Task: estimate the r2SCAN result for Ac2RuO6H in P21/c.
Answer: formation energy -2.43 eV/atom

Task: estimate the PBEsol result for Sn5Si10C in P3m1.
Answer: formation energy 0.26 eV/atom

Task: estimate the r²SCAN+D4 result for NdPO4 in P21/c.
Answer: formation energy -3.31 eV/atom
Measurements on it find a formation enthalpy of -1965 kJ/mol (monazite, powder, 298.15 K, high temperature drop solution calorimetry).

Q: What does r2SCAN give for Cs2TlInCl4 in P2/m?
A: The formation energy is -1.63 eV/atom.